| formula | symmetry | case | experiment | method | result |
|---|---|---|---|---|---|
| Cd(OH)2 | P31m | - | - | r2SCAN+D3 | net spin moment 0.00 μ_B/atom |
| PbSn2Br2F4 | C2/m | - | - | r2SCAN+rVV10 | D_calc 5.88 g/cm³; atomisation energy per atom 3.81 eV atom⁻¹ |
| calcite-type BGaO3 | - | - | - | HSE06 hybrid DFT | static relative permittivity 10.0 |
| I4In2Sn | Cmmm | - | - | HSE06 hybrid DFT | computed band gap Eg 1.31 eV |
| Mg3Rh | C2/m | - | - | r2SCAN meta-GGA | D_calc 4.08 g/cm³; energy relative to the most stable decomposition products 28 meV per atom; atomisation energy per atom 2.96 eV atom⁻¹; density of states at the Fermi energy 0.37 per eV per atom |
| ThPt2B2C | I4/mmm | - | - | r2SCAN meta-GGA | D_calc 13.63 g/cm³; energy relative to the most stable decomposition products 33 meV per atom; atomisation energy per atom 6.93 eV atom⁻¹; density of states at the Fermi energy 0.42 per eV per atom |
| ordered AlP0.5As0.5 | P3m1 | -2.4% (11-20) biaxial strain | - | r2SCAN meta-GGA | electron effective mass m* 0.33 mₑ |
| GdI6Na3 | C2/m | - | - | DFT (PBE) | D_calc 3.96 g/cm³; energy relative to the most stable decomposition products 3 meV per atom; atomisation energy per atom 2.83 eV atom⁻¹ |
| CoO4Ru | I41md | - | - | r2SCAN+U | average volume per atom 9.6 Å³/atom |
| CoO | P4/nmm | - | CoO (Fm-3m): Curie-Weiss temperature -330 K (fcc magnetic ion lattice) | r2SCAN linear response | energy width of the spin-wave dispersion from a linear-response (LR) calculation 102 meV; Curie-Weiss temperature from linear response -350 K |
| AsKSn | P63mc | - | volume 31.13 Å³/atom (diffraction) | r2SCAN meta-GGA | average volume per atom 31.6 Å³/atom |
| Ca2MnO3 | C2/m | - | - | r2SCAN+U | maximum local moment m_max 4.34 Bohr magnetons; saturation magnetisation μ_0M_s 0.00 T; energy gain of the FM state over the most stable alternative spin configuration -5 meV per magnetic atom |
| SrCa2NBi | P4/mmm | - | - | DFT (PBEsol) | bulk modulus K 55 GPa |
| rock salt CTi | Fm-3m | +1.6% (110) biaxial strain | unstrained CTi (Fm-3m): volume 10.13 Å³/atom (diffraction) | RPBE | average volume per atom 10.6 Å³/atom |
| NaO6TiV2 | C2/m | - | - | r2SCAN+U | net spin moment 0.30 μ_B/atom |
| AsCs2Cu | Cmcm | - | - | r2SCAN meta-GGA | net spin moment 0.00 μ_B/atom |
| c-BN | - | -4.5% (001) biaxial strain | unstrained BN (F-43m): volume 5.91 Å³/atom (diffraction) | GFN1-xTB (tight binding) | average volume per atom 5.5 Å³/atom |
| MoSTe | P63mc | two-dimensional crystal, 3-layer stack | - | PBE+D3(BJ) | cleavage energy 0.85 J m-2 |
| BiCdClO2 | P21/m | - | - | r2SCAN meta-GGA | net spin moment 0.00 μ_B/atom |
| SbSc2 | P4/nmm | - | - | r2SCAN+rVV10 | enthalpy of formation -0.92 eV atom⁻¹ |
| AuGaO2 | P63/mmc | - | - | DFT (PBEsol) | D_calc 10.35 g/cm³; average nearest-neighbor distance 2.018 angstrom; cell parameter a 3.001 angstrom; c 12.29 angstrom; mean bond length between the Au site and its 2 nearest neighbours 2.076 angstrom |
| Ge2S2Sb2Se3 | P-3m1 | - | - | optB86b-vdW | net spin moment 0.00 μ_B/atom |
| TeZn | - | -2.4% (001) biaxial strain | unstrained TeZn (F-43m): band gap 2.26 eV | HSE06 hybrid DFT | computed band gap Eg 2.28 eV |
| Al2NiYb | Cmcm | - | - | the Hubbard-I limit (on PBEsol, with multiplets scaled to measurement) | f-ion oxidation state (Hubbard-I) 3; VB → f electron transfer energy in the Hubbard-I limit 0.5 eV |